DFT results

r2SCAN+SOC predicts that electrons in Ag2Cu2TiS4 [I-42m] has a (PF/τ)_max (300 K) of 13 ×10¹⁰ W/(m K² s), a (PF/τ)_max (600 K) of 27 ×10¹⁰ W/(m K² s) and a (PF/τ)_max (900 K) of 32 ×10¹⁰ W/(m K² s). Experimentally, unstrained Pd (Fm-3m) has a volume of 14.71 Å³/atom (diffraction). mBEEF predicts that Pd (palladium) ((110) biaxial strain, ε = +0.8%) has an average volume per atom of 15 Å3/atom. r2SCAN+rVV10 predicts that P4/mmm K2PdCl4(001) on I-42d CuGaTe2(110), fit 2 has a work of separation of 0.162 J/m^2, a closest atomic contact across the interface of 3.26 angstrom and an interface dipole barrier of -1.14 eV. r²SCAN predicts that a neutral vacancy on the oxygen sublattice (VO) in beta-yttrium disilicate [C2/m] (O-rich chemical potential, lattice site 2c, frac. coords. [0, 0, 0.5]) has a defect formation enthalpy ΔHf of 6.1 eV. r2SCAN+rVV10 predicts that monoclinic Ca(O2)2 (calcium superoxide) [P2/m] has an electron effective mass m* of 23.00 mₑ. r2SCAN+U gives rhombohedral SrUCl6 [R-3] a m(U) of 1.89 μB. Experimentally, MnCoNiSn (F-43m) has a saturation moment per atom of 1.2 μB (5 K, magnetisation isotherm to 50 kOe). r²SCAN predicts that MnCoNiSn [P4/nmm] has a net magnetic moment μ of 1.3 μB/atom. r2SCAN shifted to the HSE06 gap+SOC predicts that erlichmanite (osmium disulfide) has a n(0) of 3.62, an ε_inf of 13.1, an optical constant n at 589 nm of 4.01, a direct absorption onset at α = 1 μm⁻¹ of 1.30 eV, a computed absorption threshold measured from the band-gap energy of 0.60 eV and a direct absorption onset at α = 10 μm⁻¹ of 2.80 eV. r2SCAN+rVV10 gives La4Te3 [I-43d] (remark: metallic, and in good metals electrons carry most of the heat) a Pugh's ratio B/G of 1.85, a longitudinal wave velocity of 3.92 km s⁻¹, a vt of 2.20 km s⁻¹, a mean sound speed of 2.45 km s⁻¹, a Debye temperature θD of 231 K and a minimum phonon thermal conductivity of 0.46 W/(m K). a hydrogen-like model (on r2SCAN's band mass) gives interstitial Mg in PdSe2 [C2/c] (remark: a hydrogen-like estimate) a donor ionization energy of 0.01 eV and an energy separation between the deepest defect level and the nearest band edge of 0.02 eV. r2SCAN with HSE06 band edges predicts that hydrogen at an interstitial site (H_i) in monoclinic InGa3O6 [Cm] (Δμ at the growth limit of lowest defect ΔHf) (remark: The perfect crystal gains by a distortion that a defect or a carrier set off in another calculation, so it is probably unstable at 0 K, and these numbers are for the undistorted form) has a defect formation energy ΔHD,q (q = +1, EF = EV) of -2.15 eV and a defect formation energy ΔHD,q (q = 0, EF = EV) of 1.18 eV. r2SCAN+rVV10 gives P63mc CdSe(10-10) on Fdd2 Ag2O3(110) a work of separation of 1.73 J/m^2, a closest atomic contact across the interface of 1.74 angstrom and an interface dipole barrier of -0.94 eV.